| crystal | symmetry | system | theory | remark | highest optical phonon frequency at Γ [cm-1] | observed |
|---|---|---|---|---|---|---|
| HfTiF8 | Cmmm | - | r2SCAN+rVV10 | without LO-TO splitting | 699 | - |
| Na2TiWO6 | P-1 | - | HSE06 | without LO-TO splitting | 882 | - |
| 2H-CuYO2 | P63/mmc | - | PBEsol | without LO-TO splitting | 730 | - |
| HfPt2Sn | Fm-3m | - | PBEsol | without LO-TO splitting | 142 | - |
| L12 Ni3Fe | Pm-3m | - | PBEsol | without LO-TO splitting | 287 | - |
| Li2PtCl6 | Fm-3m | - | PET-OMat-S (machine-learned potential) | without LO-TO splitting | 348 | - |
| Li2RhAlO4 | P-3m1 | - | MACE-MPA-0 (machine-learned potential) | without LO-TO splitting | 871 | - |
| LiAu5 | F-43m | - | PBEsol | without LO-TO splitting | 245 | - |
| β-Sn | I4_1/amd | (001) in-plane biaxial strain of +4.5% | r²SCAN | without LO-TO splitting | 93 | unstrained Sn (beta-Sn, body-centred tetragonal, I41/amd): highest zone-centre phonon = 125.1 cm⁻¹ (300 K, Raman scattering) |
| NiCuRu | P3m1 | - | PBEsol | without LO-TO splitting | 276 | - |
| BeZnS2 | P6_3mc | - | PBEsol | without LO-TO splitting | 619 | - |
| hexagonal-diamond Ge | P63/mmc | at 3 GPa | PBEsol | without LO-TO splitting | 300 | Ge (4-layer polytype, P63/mmc) at ambient pressure: highest zone-centre phonon = 299 cm⁻¹ (powder, Raman) |